Computed values

Task: estimate the r2SCAN+rVV10 result for the fcc Au(111)/monoclinic BeP2(110) interface (remark: this method failed a lab check: work of separation).
Answer: work of separation 1.49 J/m²

Q: What does r2SCAN+U give for VSb(PO4)2 (space group P21/m)?
A: The electrons per atom (filled shells, P 3p) is 1.0, the band centre from the valence band top (filled shells, P 3p) is -6.53 eV, the electrons per atom (filled shells, O 2p) is 5.0 and the band centre from the valence band top (filled shells, O 2p) is -4.40 eV.

Q: What does G₀W₀@HSE06 with spin-orbit coupling give for MgAuInSe3 (space group Cm) (start: HSE06)?
A: The calculated band gap is 0.99 eV.

Q: What does r²SCAN give for K2Sb4O11 (space group C2/m)?
A: The rms displacement at 298 K (O, a) is 0.092 Å, the rms displacement at 298 K (O, b) is 0.096 Å and the rms displacement at 298 K (O, c) is 0.091 Å.

Q: What does r²SCAN give for orthorhombic Co5Hf (space group Cmmm)?
A: The nearest neighbours (Co–Co) is 2.38 Å and the nearest neighbours (Hf–Co) is 2.57 Å.

Q: What does MGGAC give for tetragonal Mn2RhTi3 (space group P4/mmm)?
A: The density of states within about 0.4 eV of the Fermi level is 0.544 states/eV per atom, the spin polarisation near the Fermi level is -55.47 % and the largest spin moment on one atom is 0.734 μB.

Q: What does r2SCAN with HSE06 band edges give for interstitial H in α-cristobalite GeO2 (space group P41212)?
A: The unpaired electrons (charge +1) is 0.00, the unpaired electrons (charge 0) is 1 and the unpaired electrons (charge -1) is 0.00.

Q: What does vdW-DF-cx give for rutile TaO2 (space group P42/mnm) (remark: doubtful; without LO-TO splitting)?
A: The top optical phonon is 679 cm⁻¹.

Q: What does GGA-PBEsol give for orthorhombic InN2Sc (space group Pmma)?
A: The transverse speed of sound in a polycrystal is 3.235 km/s and the elastic Debye temperature is 449.9 K.

Task: estimate the r²SCAN result for cubic Ca4FH7 (space group P-43m).
Answer: energy of formation -1.10 eV per atom

Task: estimate the r²SCAN result for monoclinic CS2Sc6 (space group P21/c).
Answer: magnetisation 0.047 T and spin polarisation at Fermi level 0.0 %

Task: estimate the HSE result for TaFeNiAl (space group F-43m).
Answer: calculated band gap 0.00 eV

Q: What does r2SCAN+SOC give for electrons in tetragonal BeCN2 (space group I-42d)?
A: The highest power factor over relaxation time (300 K) is 8.6 ×10¹⁰ W/(m K² s), the highest power factor over relaxation time (600 K) is 28 ×10¹⁰ W/(m K² s) and the highest power factor over relaxation time (900 K) is 44 ×10¹⁰ W/(m K² s).

Q: What does r²SCAN give for hexagonal AuC2SbTi4 (space group P-6m2)?
A: The field gradient's asymmetry (C) is 0.00, the field gradient Vzz (Sb) is -30.7 ×10²¹ V/m², the field gradient's asymmetry (Sb) is 0.00, the quadrupole coupling size (Sb) is 403 MHz and the highest NQR line (Sb) is 121 MHz.

Q: What does r2SCAN+U give for orthorhombic InMoO4 (space group Cmmm)?
A: The energy above hull is 8 meV/atom and the density is 6.31 g/cm³.

Task: estimate the r²SCAN result for orthorhombic CuHfRh (space group Cmcm).
Answer: calculated band gap 0.00 eV

Q: What does r2SCAN+rVV10 give for trigonal ClIPu (space group P3m1)?
A: The unscreened plasma energy of free electrons is 0.88 eV, the least unscreened plasma energy over polarisations is 0.18 eV, the lowest plasmon is 12.63 eV, the sunlight absorbed by an opaque piece is 78 %, the daylight through a 10 nm film is 85 % and the width of hyperbolic range is 0.32 eV.

Task: estimate the r²SCAN result for tetragonal OsV7 (space group I4/mmm).
Answer: mean Bader basin volume (V) 12.0 Å³ and mean Bader basin volume (Os) 22.2 Å³

Task: estimate the rev-vdW-DF2 result for tetragonal AgHfPt2 (space group P4/mmm).
Answer: density of states within about 0.2 eV of the Fermi level 0.269 states/eV per atom and mean Fermi velocity 7.460 10⁵ m/s

Task: estimate the r2SCAN+U result for double perovskite La2MnO6Ti (temperature: 300 K).
Answer: cubic forces at classical thermal displacements percent of harmonic 15, four phonon percent of heat carrying phonons scattering 6 and tunnelling percent of conductivity 14

Task: estimate the r2SCAN+U result for rhombohedral CoMgO12P3Ti (space group R3c).
Answer: energy above hull 25 meV/atom and density 3.22 g/cm³

Task: estimate the G₀W₀@r2SCAN, before the exciton result for monoclinic BaO5Sr4 (space group C2/m).
Answer: calculated band gap by G0W0, before the exciton 5.12 eV

Task: estimate the r2SCAN shifted to the HSE06 gap result for MgB4 (space group Pnma).
Answer: refractive index at 589 nm (along a) 3.27, refractive index at 589 nm (along b) 4.00 and refractive index at 589 nm (along c) 3.21

Q: What does r2SCAN+rVV10 give for orthorhombic lanthanum niobate (LaNbO4) (space group Cmc21)?
A: The volume is 13.5 Å³ per atom.
As measured, LaNbO4 (C2/c) has a volume of 13.95 Å³/atom (diffraction).